Calculated properties

formula  symmetry  case  method  calculated minimum direct band gap [eV]  measured
GaAl2Sb2As  I-4m2, No. 119  -  HSE06@PBE  1.038  -
GaAl3N4  Cm, No. 8  -  GLLB-SC  5.438  Al0.75Ga0.25N (alloy, wurtzite, P63mc): band gap = 5.25 eV (film, 300 K, deep-UV photoluminescence)
Cu2InAlO4  P-3m1, No. 164  (10-10) facet, 8.0 Å slab  r2SCAN meta-GGA  1.264  -
Cd2SnZnO4  Amm2, No. 38  -  r²SCAN+D3(BJ)  1.862  -
hexagonal Li3P  P63/mmc  -  GGA-PBE  2.125  -
RbAgO  I4/mmm  -  GGA-PBEsol  1.489  -
cubic GaAs  -  at a pressure of 2 GPa  PBE0@PBE  2.178  GaAs (sphalerite, F-43m) at ambient pressure: band gap = 1.43 eV (at Γ)
TlGaSeTe  Fmmm  -1.6% uniaxial strain along [100]  HSE06@PBE  0.612  -